DFT results

In experiments on AlN (P63mc), the volume is 10.43 Å³/atom (diffraction).
Task: estimate the r2SCAN+rVV10 result for aluminum nitride (AlN).
Answer: volume 10.4 Å³ per atom

Task: estimate the r2SCAN+rVV10 result for Cu2ZnGeTe2S2 (C2, #5).
Answer: volume 22.2 Å³ per atom

Task: estimate the r2SCAN+U result for LaCuF5 (C2/c, #15).
Answer: volume 16.2 Å³ per atom

Q: What does r²SCAN give for Ti2Te3 (C2/m, #12)?
A: The volume is 25.7 Å³ per atom.

When Mn2SiO4 (Pnma) is measured, the volume is 11.62 Å³/atom (diffraction).
Q: What does BEEF-vdW give for manganese orthosilicate (Mn2SiO4) (Pnma, #62)?
A: The volume is 12.0 Å³ per atom.

Q: What does r²SCAN give for Mg6Ni2Ga (Immm, #71)?
A: The volume is 18.2 Å³ per atom.

Q: What does r²SCAN give for WMo (Cmme, #67)?
A: The volume is 15.8 Å³ per atom.

Measurements on YCu2 (Imma) find a volume of 18.07 Å³/atom (diffraction).
Q: What does r²SCAN give for YCu2 (Imma, #74)?
A: The volume is 17.6 Å³ per atom.

Q: What does r2SCAN+U give for Cs2Ni3VF12 (R-3m)?
A: The volume is 15.4 Å³ per atom.

Q: What does PET-OMAD-S+D3(BJ) (machine-learned potential) give for InGaS2 (P63mc, #186)?
A: The volume is 22.3 Å³ per atom.

In experiments on UNi2Sn (Fm-3m), the volume is 17.05 Å³/atom (diffraction).
Q: What does PBEsol give for cubic UNi2Sn?
A: The volume is 16.2 Å³ per atom.

Task: estimate the r²SCAN result for Ca2YZn3 (Cmmm, #65).
Answer: volume 23.7 Å³ per atom